LiNiO2 [Pna21] by r2SCAN+U => maximum local magnetic moment 1.85 μ_B, volume magnetization μ0M 0.00 T, energy of the lowest non-ferromagnetic order relative to the ferromagnetic state -101 meV per magnetic atom
MnBe₄Zn [F-43m, no. 216] by DFT-r2SCAN => maximum local magnetic moment 3.29 μ_B, volume magnetization μ0M 0.65 T, unsigned degree of spin polarisation at EF 12 %, energy of the lowest non-ferromagnetic order relative to the ferromagnetic state 54.4 meV per magnetic atom
Li₂Mn₃Te₄ [P-3m1, no. 164] by r2SCAN+rVV10 => maximum local magnetic moment 4.25 μ_B, volume magnetization μ0M 0.00 T, energy of the lowest non-ferromagnetic order relative to the ferromagnetic state -205 meV per magnetic atom
Gd₄ScN₅ [R-3m, no. 166] by DFT-r2SCAN (remark: the magnetic order is undecided) => maximum local magnetic moment 6.92 μ_B, volume magnetization μ0M 2.24 T, unsigned degree of spin polarisation at EF 100 %, energy of the lowest non-ferromagnetic order relative to the ferromagnetic state 1 meV per magnetic atom
Na₁₃Ca₂U₂P₃ [P-3m1, no. 164] by DFT-r2SCAN => maximum local magnetic moment 2.16 μ_B, volume magnetization μ0M 0.00 T, unsigned degree of spin polarisation at EF 0.0 %, energy of the lowest non-ferromagnetic order relative to the ferromagnetic state -24 meV per magnetic atom
Gd₄Ir₃Pd [Im-3m, no. 229] by DFT-r2SCAN => maximum local magnetic moment 7.09 μ_B, volume magnetization μ0M 1.96 T, unsigned degree of spin polarisation at EF 9 %, energy of the lowest non-ferromagnetic order relative to the ferromagnetic state 24 meV per magnetic atom
CsCoFeF₇ [P4mm, no. 99] by r2SCAN+U => maximum local magnetic moment 4.02 μ_B, volume magnetization μ0M 0.00 T, energy of the lowest non-ferromagnetic order relative to the ferromagnetic state -152.9 meV per magnetic atom
SrMn2As2 [P-3m1] by DFT-r2SCAN => maximum local magnetic moment 4.07 μ_B, volume magnetization μ0M 0.00 T, energy of the lowest non-ferromagnetic order relative to the ferromagnetic state -305 meV per magnetic atom; vs observed: ordered moment = 3.6 μB (trigonal CaAl2Si2-type, for Mn, neutron diffraction)
NiFeN [P4/mmm, no. 123] by DFT-r2SCAN (remark: the magnetic order is undecided) => maximum local magnetic moment 2.65 μ_B, volume magnetization μ0M 1.15 T, unsigned degree of spin polarisation at EF 24 %, energy of the lowest non-ferromagnetic order relative to the ferromagnetic state 2 meV per magnetic atom
FeMo₂O₇ [C2/c, no. 15] by r2SCAN+U => maximum local magnetic moment 3.47 μ_B, volume magnetization μ0M 0.00 T, energy of the lowest non-ferromagnetic order relative to the ferromagnetic state -1 meV per magnetic atom
CuFeS2 [I-42d] by r2SCAN+rVV10 => maximum local magnetic moment 3.34 μ_B, volume magnetization μ0M 0.00 T, energy of the lowest non-ferromagnetic order relative to the ferromagnetic state -400 meV per magnetic atom; vs observed: ordered moment = 3.8 μB (chalcopyrite, for Fe)
Ca3Ir2 [P4132] by DFT-r2SCAN => maximum local magnetic moment 0.45 μ_B, volume magnetization μ0M 0.09 T, unsigned degree of spin polarisation at EF 35 %, energy of the lowest non-ferromagnetic order relative to the ferromagnetic state 6 meV per magnetic atom